Computed values

r2SCAN with HSE06 band edges gives V<sub>Se</sub> in cubic Zn<sub>3</sub>BeSe<sub>4</sub> in P-43m a zero phonon line (hole capture at charge +1) of 1.74 eV, a relaxation energy (hole capture at charge +1) of 1.15 eV, a mean phonon energy (hole capture at charge +1) of 15 meV, a lower bound on the Huang Rhys factor (hole capture at charge +1) of 75.9, a classical barrier to nonradiative capture (hole capture at charge +1) of 0.08 eV and an emission peak if radiative (hole capture at charge +1) of 0.60 eV. DFT (r2SCAN) gives orthorhombic Ba<sub>2</sub>Mg<sub>3</sub>In<sub>5</sub> in Ibam an electrons per atom (filled shells, Ba 5p) of 6.0, a band centre from the Fermi level (filled shells, Ba 5p) of -13.84 eV, an electrons per atom (filled shells, In 5s) of 1.4, a band centre from the Fermi level (filled shells, In 5s) of -5.32 eV, an electrons per atom (filled shells, In 5p) of 2.8 and a band centre from the Fermi level (filled shells, In 5p) of -1.91 eV. hybrid DFT (HSE06) gives a Sn<sub>Hf</sub>-S<sub>O</sub> pair in m-HfO<sub>2</sub> (remark: the host may rearrange around S_O–Sn_Hf(+6); S_O–Sn_Hf(+6) may not be converged; a level of S_O–Sn_Hf may be missing) a transition level above valence band (+6/+4) of 0.92 eV and a transition level below conduction band (+6/+4) of 4.76 eV. r2SCAN + spin-orbit coupling predicts that hexagonal ErAgGe in P-62m (remark: The undoped crystal's own electrons and holes change the coefficient by 10 μV/K or more up to 10²⁰ per cm³ at 300 K, up to 10²¹ at 600 K and up to 10²¹ at 900 K, and the second set's often at heavier doping and lower temperature too. Those values, of which some even have their sign reversed, hang on the overlap, and on giving electrons and holes the same relaxation time. r2SCAN can close a real gap. In the DFT code and without spin-orbit coupling, HSE06 gives these bands no gap) has a undoped carriers of each sign (300 K) of 1.7e+20 per cm³, a undoped carriers of each sign (600 K) of 2.4e+20 per cm³ and a undoped carriers of each sign (900 K) of 3.2e+20 per cm³. HSE06@PBE gives orthorhombic Ge<sub>2</sub>SSe in Pmn2<sub>1</sub> a computed band gap of 1.5 eV. When Ge2SSe (alloy, Pnma) is measured, the band gap is 1.38 eV (polarised absorption and photoreflectance). r2SCAN+U predicts that rhombohedral La<sub>2</sub>CoCrO<sub>6</sub> in R-3 (T = 300 K) has a lattice thermal conductivity of 3.9 W/(m K), an isotopically pure lattice thermal conductivity of 3.9 W/(m K), a lattice thermal conductivity in 100 nm grains of 3.2 W/(m K), a lattice thermal diffusivity of 1.3 mm²/s, an isochoric heat capacity of 2.86 MJ/(m³ K) and a heat capacity weighted anharmonic linewidth percent of frequency of 2.7. hybrid DFT (HSE06) gives tetragonal GaAsO<sub>4</sub> in I-4 a formation energy of -1.6 eV per atom. When GaAsO4 (P3121) is measured, the formation enthalpy is -240.6 kcal/mol (298 K). DFT (r2SCAN) gives Rh3Cd2In in P4/mmm a bulk modulus of 159 GPa. r2SCAN+rVV10 gives glassy Si<sub>0.7</sub>B<sub>0.19</sub>Zr<sub>0.11</sub>O<sub>1.58</sub>N<sub>0.22</sub> (remark: a learned potential made the glass) a density of 2.504 g/cm³, a Young's modulus of 73.155 GPa, a mean coordination of the cations of 3.929, a mean bond length of 1.660 Å and a formation energy of -2.681 eV/atom. DFT (r2SCAN) predicts that an Y<sub>Zr</sub>-W<sub>Hf</sub> pair in HfZrO<sub>4</sub> in Pc (chemically ordered alloy) (remark: some electrons of W_Hf–Y_Zr(-4) may be the host's own; some electrons of W_Hf(-3) may be the host's own) has a binding energy (positive if they attract) (W_Hf(-3) + Y_Zr(-1) → W_Hf–Y_Zr(-4)) of -0.32 eV. r2SCAN+rVV10 gives Rb2TlAs in P21/m a gap slope with pressure of 31.3 meV/GPa, a computed gap slope with log volume of -0.51 eV, a computed least direct gap slope with log volume of -0.52 eV and a hydrostatic bulk modulus of 16.3 GPa. DFT (r2SCAN) gives Ta6AlGe in Pm-3 a states at the Fermi level of 1.33 per eV per atom.